1. Sn₄RuP₄ in No. 1: PBEsol electron effective mass 0.22 m₀
2. Sc4AuCBi in Cmcm: r2SCAN number of electrons in occupied 6s states per Bi atom 1.6, Bi 6s-band center vs. E_F (occupied states) -11.58 eV, number of electrons in occupied 6p states per Bi atom 4.0, Bi 6p-band center vs. E_F (occupied states) -2.98 eV
3. quadruple perovskite CaCu₃Mn₄O₁₂, neutral antisite Ca on the Cu sublattice (CaCu), 40-atom simulation cell: r2SCAN (remark: doubtful) mean radial displacement of the defect's first coordination shell (positive outward) 0.227 Å, maximum atomic displacement in the host lattice 0.231 Å
4. ordered K₁.₅Na₀.₅S in No. 72: HSE06 calculated minimum direct band gap 3.37 eV, calculated band-gap energy (incl. SOC) 3.36 eV
5. chalcopyrite silver gallium telluride: mTASK calculated widest band gap in the vicinity of the Fermi level 1.151 eV, calculated HOMO-LUMO gap 1.151 eV; vs experiment: band gap 1.15 eV
6. La₃AuO₆ in No. 10: r2SCAN C11 200 GPa, C12 96.6 GPa, C13 102 GPa, C22 283 GPa, C23 62.1 GPa, C33 160 GPa
7. CuAlS2 in R3m: r2SCAN ΔH_f -0.86 eV per atom
8. CoRh₂ in No. 129: r2SCAN average Bader charge of Co 0.19 e, average Bader charge of Rh -0.09 e
9. Na2Mg(CO3)2 in R-3, holes: HSE06 + SOC (remark: The holes are so heavy that they may hop rather than move in bands, which the calculation assumes) Seebeck coefficient S at T = 900 K and doping concentration 1e+18 cm⁻³ 882 μV/K, Seebeck coefficient S at T = 900 K and doping concentration 1e+19 cm⁻³ 684 μV/K, Seebeck coefficient S at T = 900 K and doping concentration 1e+20 cm⁻³ 486 μV/K, Seebeck coefficient S at T = 900 K and doping concentration 1e+21 cm⁻³ 286 μV/K
10. CaLaCuSe₂S in No. 63: r2SCAN compression modulus 53 GPa
11. AgNb4O9(AsO4) in Cmcm: r2SCAN principal component of the electric field gradient at the silver site -11.1 ×10²¹ V/m², Ag-site field-gradient asymmetry parameter 0.92, principal component of the electric field gradient at the arsenic site -0.74 ×10²¹ V/m², As-site field-gradient asymmetry parameter 0.02, modulus of the arsenic nuclear quadrupole coupling e²Qq/h 5.56 MHz, highest nuclear quadrupole resonance frequency of arsenic 2.78 MHz
12. Ba₂Sb₂O₅ in No. 14: LMBJ electron effective mass 0.69 m₀
13. Ba₆ThO₈ in No. 225: r2SCAN ΔH_f -3.02 eV per atom
14. V₃IrN in No. 221, using the Fe₃IrN cell parameters: PBEsol+DMFT calculated bandgap energy 0.00 eV
15. ZnS, Al migration by the interstitial mechanism, zinc-blende, charge +3: RPA+ on HSE06's orbitals (remark: In r2SCAN a form with the displaced host atom further from the guest, or the host further rearranged, lies up to 0.3 eV below the lowest compact form; this method missed its lab check) migration energy for three-dimensional diffusion 1.81 eV
16. Hf3Pd4Ge2Si2 in Immm: r2SCAN V/N 16.3 Å^3/atom
17. AgZnInTe₃(0 0 1) surface in No. 21: r2SCAN valence band maximum below the vacuum level 5.28 eV
18. LaY₃Mg₆ in No. 11: r2SCAN ω_p 2.01 eV, root-mean-square Fermi velocity 2.31 ×10⁵ m/s, interconnect figure of merit ρλ 30.8 ×10⁻¹⁶ Ω m², minimum plasma frequency 1.89 eV, plasma frequency along the direction where it is highest 2.10 eV, resistivity scaling figure of merit ρλ for the best axis 27.8 ×10⁻¹⁶ Ω m²
19. manganese(III) oxide (Mn₂O₃) in No. 148, (0001) plane strained biaxially by -1%: PBEsol lowest optical-branch frequency at the BZ center (negative for an imaginary mode) -62.13 1/cm
20. Ce₂ZnSb₄ in No. 115: r2SCAN elastic shear modulus 33 GPa, elastic modulus (E) 83 GPa
21. WHBr₆ in No. 2: r²SCAN+U+rVV10 ΔH_f -0.40 eV per atom
22. cubic PbSe (110)/cubic ZnTe (110) heterojunction: r²SCAN+rVV10 with HSE06 band edges conduction-band edge of PbSe above that of ZnTe -1.64 eV
23. ZrCu₃Al₂ in No. 191: r2SCAN average Bader charge of Zr 1.42 e, average Bader charge of Cu -1.33 e, average Bader charge of Al 1.28 e
24. Zr₃Ru₂Au in No. 123: r2SCAN imaginary part of the dielectric constant due to interband transitions at 0.5 eV 45, imaginary part of the dielectric constant due to interband transitions at 0.75 eV 42, imaginary part of the dielectric constant due to interband transitions at 1 eV 45, imaginary part of the dielectric constant due to interband transitions at 1.25 eV 34, imaginary part of the dielectric constant due to interband transitions at 1.5 eV 27, imaginary part of the dielectric constant due to interband transitions at 2 eV 20